DFT results

ZnP₃ (Pmmn) (evaluated at temperature T = 600 K) was studied in r2SCAN meta-GGA, where its cubic-to-harmonic force ratio in percent at classical thermal displacements equals 23, its percent 4-phonon contribution to τ⁻¹ of heat-carrying phonons equals 10 and its percentage of lattice thermal conductivity from wave-like tunnelling equals 3.

BaCu₂Si₃ (Cmcm) was studied in r2SCAN meta-GGA, where its elastic stiffness constant C44 equals 44.8 GPa, its elastic stiffness constant C55 equals 49.4 GPa and its elastic stiffness constant C66 equals 47.0 GPa.

SbF₃ (C2/m) was studied in r²SCAN+rVV10 shifted to the HSE06 gap, where its refractive index in the long-wavelength limit equals 1.68, its ε_inf equals 2.84, its refractive index at a wavelength of 589 nm equals 1.71, its long-wavelength birefringence equals 0.107, its optical anisotropy Δn (589 nm) equals 0.117 and its Abbe number Vd equals 39. Experiment gives SbF3 (Ama2) a refractive index of 1.62 (at 589 nm, middle principal value).

amorphous In₀.₇₄Si₀.₁₈Sn₀.₀₈O₁.₆₃ was studied in r²SCAN+rVV10 (remark: a learned potential made the glass; this method failed its lab check; its conductivities tend to be low), where its vibrational thermal conductivity at 600 K in the Allen–Feldman model equals 0.793 W/m-K.

Within r2SCAN meta-GGA, Rh4ZnB3 (Pmmm) is found to have a minimum Rh–B interatomic distance of 2.09 Å and a minimum Rh–Zn interatomic distance of 2.71 Å.

Cs2SrFeBr6 (C2/m) was studied in r²SCAN+U+rVV10, where its minimum Fe–Br interatomic distance equals 2.67 Å, its minimum Sr–Br interatomic distance equals 2.97 Å and its minimum Cs–Br interatomic distance equals 3.74 Å.

Imma Zn₂SnO₄(101) [spinel (111)] with a P6₃/mmc Zr(10-10) overlayer was studied in r²SCAN+rVV10, where its shortest nearest-neighbor distance across the interface equals 2.14 Å and its interface dipole Δ equals -0.19 eV.

Within optB86b-vdW, B2 IrAl (Pm-3m) is found to have a ΔEf of -0.9 eV atom⁻¹. In experiments on IrAl (Pm-3m), the formation enthalpy is -185 kJ/mol (by direct synthesis calorimetry).

Within r2SCAN meta-GGA, TiPd₈Sb₂ (C2/m) is found to have a D(EF) with spin-orbit interaction of 0.34 per eV per atom.

Ca₃Co(CN)₃ (P6₃/m) was studied in r2SCAN meta-GGA, where its modulus of elasticity in shear equals 25.6 GPa, its E equals 69.2 GPa, its Poisson's ratio σ equals 0.35, its calculated density equals 2.81 g/cm3, its bulk modulus (K) equals 76.0 GPa and its universal anisotropy equals 1.4.

Within r2SCAN meta-GGA, an AlBe gate on a-Al₂O₃ (remark: a learned potential made the glass) is found to have a metal work function after separation from the dielectric of 4.13 eV and an unrelaxed W_sep of 1.99 J m-2.

Within r2SCAN meta-GGA, SrIn₆Sn (Cmmm) is found to have a hyperbolic bandwidth of 0.00 eV and an average imaginary part of the interband relative permittivity (800–2500 nm) of 80.

Within GLLB-SC, AlInGa2S4Se2 (P1) (+1.6% uniaxial strain along [010]) is found to have a calculated direct gap Eg,dir of 1.894 eV.

PbBiOsO₆ (P-31c) was studied in r2SCAN meta-GGA, where its magnetic moment at the Os site equals 0.52 μ_B.

C14 YMg₂ was studied in r2SCAN meta-GGA, where its imaginary part of the interband dielectric function at 0.5 eV equals 117, its imaginary part of the interband dielectric function at 0.75 eV equals 53, its imaginary part of the interband dielectric function at 1 eV equals 32, its imaginary part of the interband dielectric function at 1.25 eV equals 16, its imaginary part of the interband dielectric function at 1.5 eV equals 9.4 and its imaginary part of the interband dielectric function at 2 eV equals 9.2.

YCuO3 (Pnma) was studied in r2SCAN meta-GGA, where its modulus of elasticity in shear equals 67 GPa and its E equals 172 GPa.

Within r²SCAN with spin–orbit coupling, mobile electrons in Sc₃GaO₆ (R-3) is found to have a maximum power factor per unit relaxation time (PF/τ) at room temperature of 14 ×10¹⁰ W/(m K² s), a maximum power factor per unit relaxation time (PF/τ) at 600 K of 19 ×10¹⁰ W/(m K² s) and a maximum power factor per unit relaxation time (PF/τ) at 900 K of 23 ×10¹⁰ W/(m K² s).

Within r2SCAN meta-GGA, La6Zn5Bi (Cmmm) is found to have a bismuth 6s occupation number per atom of 1.6, a Bi 6s-band center vs. EF (occupied states) of -10.94 eV, a bismuth 6p occupation number per atom of 3.6 and a Bi 6p-band center vs. EF (occupied states) of -2.43 eV.

Within HSE06 hybrid DFT, γ-P₃N₅ (at 16 gigapascals) is found to have a calculated direct gap Eg,dir of 4.673 eV.

Ba2CaO2F2 (I4/mmm) was studied in r²SCAN shifted to the HSE06 gap, where its ordinary refractive index at 589 nm equals 1.76 and its c-axis refractive index at 589 nm equals 1.77.

Within HISS, CdRhF₆ (R-3) is found to have a net spin moment of 0.1 μB per atom.

melilite-type Ba₂MgGe₂O₇ (evaluated at temperature T = 300 K) was studied in r2SCAN meta-GGA, where its median mean free path of heat-carrying phonons equals 45 nm, its median group velocity of heat-carrying phonons equals 2.4 km s⁻¹ and its median lifetime of the phonons responsible for heat conduction equals 15 ps.

Mobile electrons in SrSnSeS (Pmm2) was studied in r²SCAN with spin–orbit coupling (remark: The undoped crystal's own electrons and holes change the coefficient by 10 μV/K or more up to 10¹⁸ per cm³ at 600 K and up to 10¹⁹ at 900 K, and the second set's often at heavier doping and lower temperature too. Those values, of which some even have their sign reversed, hang on the gap, and on giving electrons and holes the same relaxation time. r2SCAN usually makes a gap too narrow. HSE06 gives these bands a gap of 0.47 eV), where its maximum power factor per unit relaxation time (PF/τ) at room temperature equals 3.0 ×10¹⁰ W/(m K² s), its maximum power factor per unit relaxation time (PF/τ) at 600 K equals 13 ×10¹⁰ W/(m K² s) and its maximum power factor per unit relaxation time (PF/τ) at 900 K equals 33 ×10¹⁰ W/(m K² s).

Sr₂CuAu₄Zn₃ (P-4m2) was studied in r2SCAN meta-GGA, where its hyperbolic bandwidth equals 0.00 eV and its average imaginary part of the interband relative permittivity (800–2500 nm) equals 33.

Within r2SCAN meta-GGA, RuIn₃ (P4₂/mnm) (uniaxial [100] strain of -2.4%, laterally clamped) is found to have an E(ε) − E(0) of 7.227 meV/atom and a uniaxial stress (+ tensile, − compressive) of -4.263 GPa.

Within r²SCAN with spin–orbit coupling, NbNiGe₂ (P4/nmm) is found to have a m_orb(Ni) for M ∥ c of 0.035 μ_B and an orbital moment of Ni for a-axis magnetisation of 0.021 μ_B.

Within HSE06 hybrid DFT, VOF₂ (P1) is found to have a calculated band gap of 3.1 eV.

Within r2SCAN meta-GGA, Ti₅InSb₂ (I4/mcm) is found to have a titanium 3d occupation number per atom of 3.0, a Ti 3d-band center vs. EF (occupied states) of -1.40 eV, an indium 5s occupation number per atom of 1.1, an In 5s-band center vs. EF (occupied states) of -6.48 eV, an indium 5p occupation number per atom of 2.7 and an In 5p-band center vs. EF (occupied states) of -2.85 eV.

Ca₂Pd₃Cu (R-3m) was studied in r2SCAN meta-GGA, where its minimum Pd–Cu interatomic distance equals 2.62 Å and its minimum Ca–Pd interatomic distance equals 3.02 Å.

Within r2SCAN meta-GGA, Sr₃Mg₂CdZn₃Sb₆ (Cm) is found to have a volume of 29 Å^3/atom.

Sr₃Ca₅Ni₂S₁₂ (R32) ((11-20) in-plane biaxial strain of -2.4%) was studied in WC, where its calculated direct gap Eg,dir equals 0.243 eV.

Within r²SCAN+rVV10, P-4m2 InGaAs₂(100) [zincblende (110)] with a Fm-3m Ag(110) overlayer (remark: this method failed a lab check: work of separation) is found to have a work of interfacial separation of 1.30 J m-2.